DFT results

According to r2SCAN meta-GGA, bismuth niobate [C2/c] has a theoretical lowest direct bandgap of 2.53 eV and a theoretical band-gap energy (incl. SOC) of 2.51 eV. Experimentally, BiNbO4 (P-1) has a band gap of 3.36 eV (powder, diffuse reflectance). Experimentally, BiNbO4 (phase not stated) has a band gap of 2.6 eV.

According to HSE06 hybrid DFT, rhombohedral antimony triiodide [R-3] has a theoretical lowest direct bandgap of 2.61 eV, a theoretical band-gap energy (incl. SOC) of 2.16 eV and a theoretical minimum direct band gap with spin-orbit coupling of 2.26 eV. When it is measured, the band gap is 2.3 eV and the band gap is 2.2 eV.

At the HSE06 hybrid DFT level, Dy3 N1 Te3 [P2_1/c] (remark: 4f levels left out) shows a theoretical lowest direct bandgap of 1.75 eV, a theoretical band-gap energy (incl. SOC) of 1.54 eV and a theoretical minimum direct band gap with spin-orbit coupling of 1.57 eV.

According to HSE06 hybrid DFT, Cs1 In1 Sb1 [C2/m] has a theoretical lowest direct bandgap of 0.81 eV and a theoretical band-gap energy (incl. SOC) of 0.49 eV.